PBEsol+DMFT at 600 K with a fixed double counting run on Fe3Al4Ge [P4/nmm], double counting: fixed, bands: pbesol, kelvin: 600 finished: smaller of the magnetic-ion shares of the valence and conduction band edge states in DMFT, taken as 0 when no gap exists or a wide band sets it = 0.00 %, electronic heat capacity coefficient by DMFT = 9.6 mJ/(mol K²)
r2SCAN run on Na4NpO5 [I4/m] finished: constant-volume heat capacity (Cv, 50 K) = 31 J/(mol K), constant-volume heat capacity (Cv, 100 K) = 92 J/(mol K), constant-volume heat capacity (Cv, 200 K) = 174 J/(mol K), constant-volume heat capacity (Cv, 298 K) = 208 J/(mol K), constant-volume heat capacity (Cv, 600 K) = 237 J/(mol K), constant-volume heat capacity (Cv, 1000 K) = 245 J/(mol K) [expt.: heat capacity 219 J/(mol K) (polycrystal, 298.15 K, relaxation calorimetry)]